Simulation summary

compound, symmetry, case, method, remark, result
Na2Zn2O3, P21/c, -, r²SCAN, -, bulk modulus B 82 GPa
Na2LiY2B3N6, Pn-3m, -, an estimate of Ce³⁺'s light (PBEsol ΔSCF and a learned potential's force constants), -, estimated Stokes shift of the Ce³⁺ emission 0.26 eV; estimated FWHM of each of the two Ce³⁺ emission bands at 300 K 227 meV
InNpCl5, No. 15, -, r2SCAN+rVV10, -, electron band mass 30.00 m_e
ordered Sr0.75Ca0.25, No. 221, -, r²SCAN, -, E_form 0.0 eV atom⁻¹
Ca2TaWO6, P21/c, -, r2SCAN+U, -, elastic tensor component C46 -8.7 GPa
AgInTe2O8, C2/m, -, HSE, -, calculated lowest direct band-gap energy E_dir 2.030 eV
Ti6Mo5Ni, Cmmm, -, r²SCAN, -, C_abs/V of a small sphere in water (400–700 nm) 13 μm²/μm³; C_abs/V of a small sphere in water (700–1350 nm) 3.3 μm²/μm³
Zr2FeNiSb2, No. 160, -, r²SCAN, -, "k²_max (thickness-shear mode) 1.3 %; maximum e31,f 0.68 C m⁻²; maximum harvesting FOM (e31,f)²/(ε_0ε_r) 1.8 GPa"
Li(100) (Im-3m) on NbN(100) (Fm-3m), -, -, r2SCAN+rVV10, -, ideal work of separation 1.61 J/m^2; shortest distance across the interface 1.94 Å; interfacial contact potential 0.157 eV
RhBiSb, No. 14, -, r²SCAN, -, Rh-4d N(EF) per eV per Rh atom 0.30; Bi-6s N(EF) per eV per Bi atom 0.028; Bi-6p N(EF) per eV per Bi atom 0.25; Sb-5s N(EF) per eV per Sb atom 0.027; Sb-5p N(EF) per eV per Sb atom 0.26
Ca2Cu9Zn3, No. 21, -, r²SCAN, -, real part ε1 of the complex permittivity for 633 nm light -17; Im(ε) at 633 nm 11
Mn3Sb2O4Br4, Cmce, -, r2SCAN+U+rVV10, -, electric field gradient Vzz at Sb -40.8 ×10²¹ V/m²; asymmetry parameter η of the Sb EFG tensor 0.58; absolute value of the nuclear quadrupole coupling constant of antimony 536 MHz; highest-frequency Sb NQR line 152 MHz
VFe4, I4/mmm, -, PET-OMat-S (machine-learned potential), -, E_form -0.1 eV atom⁻¹
Sr2GaBr, No. 11, -, r2SCAN+rVV10, -, L* value 70; color coordinate a* 2; b* 4; C*ab 5
TiOsCoGa, No. 216, -, LDA, -, density of states within about 0.2 eV of the Fermi energy 0.249 states/eV per atom; avg. Fermi velocity vF 2.282 10⁵ m/s
cubic calcium difluoride, -, (La_{Ca}–Va_{F}) defect complex, HSE, La_Ca–v_F(+2) is lower with its parts further apart, "pair binding energy (La_{Ca}^{+} + Va_{F}^{+} -> (La_{Ca}–Va_{F})^{2+}, energy cost of separating the pair) -0.88 eV"
YZn5Ga2, No. 71, -, r²SCAN, -, N(EF) 0.27 per eV per atom
HgGeTe, P3m1, "(01-11) surface, ending in Te over HgGe", r2SCAN+rVV10, -, WF 4.4 eV
magnesium zirconium trioxide, No. 161, (11-20) surface, r²SCAN, -, surface energy per unit area 1.7 J/m^2
Mn2ZrSnO6, No. 146, -, r2SCAN+U, -, net spin moment 0.0 μB per atom
AgNiCrF6, No. 163, -, r2SCAN+U shifted to the HSE06 gap, -, photon energy at which the direct absorption coefficient reaches 1 μm⁻¹ 4.85 eV; calculated absorption threshold measured from the band-gap energy 0.20 eV; photon energy at which the direct absorption coefficient reaches 10 μm⁻¹ 5.00 eV; direct absorption coefficient at 589 nm 0.00 per μm; maximum theoretical PV efficiency for a 0.5-micrometer-thick absorber (direct absorption only) 0.0 %
Ca2Pd3Si, No. 166, -, r²SCAN, -, E_form -0.8 eV atom⁻¹
Sc5Ni2, No. 15, -, r²SCAN, -, elastic tensor component C11 113 GPa; elastic tensor component C12 60.2 GPa; elastic tensor component C13 49.9 GPa; elastic tensor component C22 111 GPa; elastic tensor component C23 60.1 GPa; elastic tensor component C33 111 GPa
Rb2PaF7, No. 15, -, r²SCAN, -, shear modulus of elasticity 13.7 GPa; modulus of elasticity in tension 36.8 GPa; Poisson's ratio σ 0.34; crystallographic density Dx 5.35 g/cm3; bulk modulus (K) 38.4 GPa; universal elastic anisotropy index 2.1
ordered Sr0.5Ca0.5WO4, No. 12, -, "an estimate of Ce³⁺'s light (r2SCAN+U ΔSCF and a learned potential's force constants, scaled to measurement)", -, estimated Ce³⁺ 5d→4f emission energy 3.19 eV
CaMg30MnO32, P4/mmm, -, r2SCAN+U, -, absolute value of the nuclear quadrupole coupling constant of manganese 6.21 MHz; highest-frequency Mn NQR line 1.86 MHz
RbTl2VI6, No. 146, -, r2SCAN+U+rVV10, -, minimum vanadium–iodine bond distance d_min 2.79 Å; minimum thallium–iodine bond distance d_min 3.44 Å; minimum rubidium–iodine bond distance d_min 3.48 Å
Li2CaSe2, No. 164, -, PET-OMat-S (machine-learned potential), -, E_form -1.6 eV atom⁻¹
YCuW2O8, No. 2, point defect Mg_{Cu}, r2SCAN with HSE06 band edges, further charges may be stable, (0/+) charge transition level above the VBM 1.83 eV; (0/+) charge transition level below the CBM 0.53 eV
YAuOS, Cmme, +1% biaxial strain in the (001) plane, PET-OMat-S+D3(BJ) (machine-learned potential), -, volume per atom 17 Å³/atom
Ca3(BO3)P, No. 194, electrons in the conduction band, r2SCAN + spin-orbit coupling, -, maximum S²σ/τ at 300 K 18 ×10¹⁰ W/(m K² s); maximum S²σ/τ at 600 K 49 ×10¹⁰ W/(m K² s); maximum S²σ/τ at 900 K 67 ×10¹⁰ W/(m K² s)
Lu2HfO5, No. 15, -, HSE06+BSE, doubtful, exciton binding energy (lowest direct state) 0.610 eV; n(589 nm) with excitonic effects 2.057